Simulation summary

Compound  Space group  System  Functional  Remark  Result  experiment
ZrN (100) grown on YF3 (010)  -  -  r²SCAN+rVV10  -  minimum atom–atom distance between film and substrate 2.28 Å; interface dipole -0.19 eV  -
In2Al5As6Sb  R3m  -1.5% biaxial strain in the (0001) plane  MACE-MPA-0+D3(BJ) (machine-learned potential)  -  min. optical phonon freq. at Γ (imag. as negative) 26.31 cm^-1  -
SrMgPt2Ge2 (strontium magnesium platinum germanide)  P-3m1  -  r2SCAN meta-GGA  -  Sr-site Vzz -2.45 ×10²¹ V/m²; η of the EFG at Sr 0.00; magnitude of e²qQ/h at the Sr site 18.1 MHz; maximum strontium nuclear quadrupole resonance (NQR) frequency 3.01 MHz; Mg-site Vzz 0.97 ×10²¹ V/m²; η of the EFG at Mg 0.00  -
Ni2RhIr2 intermetallic  P-3m1  -  r2SCAN meta-GGA  -  volume 12.9 A^3/atom  -
TlMgScCl6 (thallium magnesium scandium chloride)  P-31c  -  r²SCAN+rVV10  -  avg. Bader vol. (Tl) 32.7 Å³; avg. Bader vol. (Mg) 5.5 Å³; avg. Bader vol. (Sc) 9.6 Å³; avg. Bader vol. (Cl) 32.5 Å³  -
MgGa2SnAs4 (magnesium gallium tin arsenide)  I-42m  Sn_Ga, in the growth that favours it most  r²SCAN+rVV10 with HSE06 band edges  -  defect formation energy at the valence band maximum (q = +1) -0.62 eV; defect formation energy at the valence band maximum (q = 0) 0.54 eV  -
CaRh4Sb2 (calcium rhodium antimonide)  P42/mnm  -  r2SCAN meta-GGA  -  average Ca Bader charge 1.42 e; average Rh Bader charge -0.43 e; average Sb Bader charge 0.16 e  -
TlErGeBr6  P312  -  r²SCAN+rVV10 shifted to the HSE06 gap  4f levels left out  direct absorption onset at α = 1 μm⁻¹ 4.19 eV; calculated onset energy in excess of the band gap Eg 0.23 eV; direct absorption onset at α = 10 μm⁻¹ 4.21 eV; direct contribution to the absorption coefficient at 589 nm 0.00 per μm; photovoltaic efficiency limit of a 0.5 μm film from direct optical transitions 0.0 %  -
MgYAu2Zn2 intermetallic  P-3m1  -  PET-OMAD-S (machine-learned potential)  -  min. optical phonon freq. at Γ (imag. as negative) 65.35 cm^-1  -
Ag4OF2(310) surface  C2/m  top layer Ag, then F, Ag and O  r2SCAN meta-GGA  -  mean in-plane tensile surface stress 0.5 N/m  -
La4MgIn3 intermetallic  I4/mmm  -  r2SCAN meta-GGA  -  interband ε2 at 3 eV 11; interband ε2 at 5 eV 5.3  -
CuPdCl4 (copper palladium chloride)  P-1  -  r²SCAN+rVV10  -  stiffness coefficient c45 4.8 GPa; stiffness coefficient c46 2.1 GPa; stiffness coefficient c56 0.1 GPa  -
SmTbO2Br2  P4mm  -  r²SCAN+rVV10  -  conduction-band effective mass 0.64 m₀  -
Nb3CuN  Cmcm  -  r2SCAN meta-GGA  -  g(EF) 0.65 per eV per atom  -
Y3Ir2In3 intermetallic  P-62m  -  r2SCAN meta-GGA  -  Y–Ir nearest-neighbor distance 2.92 Å; Ir–In nearest-neighbor distance 2.95 Å  -
C3H12AlN  R3m  +3.6% biaxial strain in the (11-20) plane, other dimensions held  rVV10  -  E_strained − E_unstrained 0.598 meV atom⁻¹; mean biaxial stress (tension positive) 0.676 GPa  -
Rb2InGaBr6  Fm-3m  -  r²SCAN+rVV10 shifted to the HSE06 gap  -  direct contribution to the absorption coefficient at 589 nm 61 per μm; photovoltaic efficiency limit of a 0.5 μm film from direct optical transitions 11.3 %  -
Li (110) grown on Ta5B6 (111)  -  -  r²SCAN+rVV10  -  separation work 2.45 J m-2; minimum atom–atom distance between film and substrate 2.18 Å; contact potential difference Φ(Li) − Φ(Ta5B6) -1.14 eV  -
Ga3AlO6 (gallium aluminum oxide)  R-3  -  r2SCAN meta-GGA  -  calculated bandgap 4.21 eV  Al0.5Ga1.5O3 (alloy, monoclinic beta, C2/m): band gap = 5.15 eV (film, XPS energy loss onset)
In3AlF6 (indium aluminum fluoride)  Fmmm  -  r²SCAN + spin-orbit coupling  The undoped crystal's own electrons and holes change the coefficient by 10 μV/K or more up to 10¹⁸ per cm³ at 900 K, and the second set's often at heavier doping and lower temperature too. Those values hang on the gap, and on giving electrons and holes the same relaxation time. r2SCAN usually makes a gap too narrow. HSE06 gives these bands a gap of 1.75 eV  intrinsic charge-carrier density (ni, 600 K) 6.3e+14 cm⁻³; intrinsic charge-carrier density (ni, 900 K) 7.5e+16 cm⁻³  -
Cs2Co3RhF12 (cesium cobalt rhodium fluoride)  C2/m  -  r²SCAN+U  -  worst-axis resistivity scaling figure of merit ρ0 × λ 302 ×10⁻¹⁶ Ω m²; transport spin polarization -6 %  -
CoNi intermetallic  R-3m  (01-12) surface plane  r2SCAN meta-GGA  -  E_vac − EF 4.97 eV  -
MgBeO2 (magnesium beryllium oxide)  Pna21  -  r2SCAN meta-GGA  signs depend on the cell's orientation  linear electrooptic coefficient r33 (ionic term) 1.78 pm/V; linear electrooptic coefficient r51 (ionic term) -0.76 pm/V; linear electrooptic coefficient r13 (ionic term) -0.74 pm/V; linear electrooptic coefficient r23 (ionic term) -0.88 pm/V; linear electrooptic coefficient r42 (ionic term) -0.58 pm/V  -
Rb3Tl3PbCl8 (rubidium thallium lead chloride)  R-3m  -  r²SCAN+rVV10  -  mean energy of the filled lead 6s states measured from the valence band edge -5.66 eV; number of 6p electrons per lead atom in filled states 1.3; number of 3p electrons per chlorine atom in filled states 5.6; mean energy of the filled chlorine 3p states measured from the valence band edge -1.44 eV  -
Ti3Sn7O20 (titanium tin oxide)  Cmmm  holes  r²SCAN + spin-orbit coupling  -  absolute Seebeck coefficient S(T = 900 K) at doping level N = 1e+18 cm⁻³ 701 uV/K; absolute Seebeck coefficient S(T = 900 K) at doping level N = 1e+19 cm⁻³ 503 uV/K; absolute Seebeck coefficient S(T = 900 K) at doping level N = 1e+20 cm⁻³ 307 uV/K; absolute Seebeck coefficient S(T = 900 K) at doping level N = 1e+21 cm⁻³ 133 uV/K  -
BaCuP2O7  P-1  -  r2SCAN meta-GGA  -  specific heat cv at 298 K 0.490 J/(g K)  -
L12 Pt3Zn  Pm-3m  -  r2SCAN meta-GGA  without LO-TO splitting  highest-frequency Γ mode without LO–TO splitting 194 cm^-1  -
C4H16B2N2  P-1  -  r²SCAN+rVV10  -  number of 2p electrons per nitrogen atom in filled states 3.5; mean energy of the filled nitrogen 2p states measured from the valence band edge -4.65 eV  -
AcCoAsO6  C2  -  r²SCAN+U  -  enthalpy of formation -2.06 eV/atom  -
CuRhO3  Cmmm  -  r2SCAN meta-GGA  -  Cu–O nearest-neighbor distance 1.82 Å; Rh–O nearest-neighbor distance 1.97 Å  -
Pr2Co2Al  Immm  -  r2SCAN meta-GGA  -  mean-field transition temperature TMF without 4f moments 755 K; Weiss temperature neglecting the 4f magnetic moments 755 K; magnon bandwidth W 634 meV  -
amorphous Ge29As12Te59  -  -  r²SCAN with HSE06's shift  a learned potential made the glass  refractive index (1550 nm) 4.235  -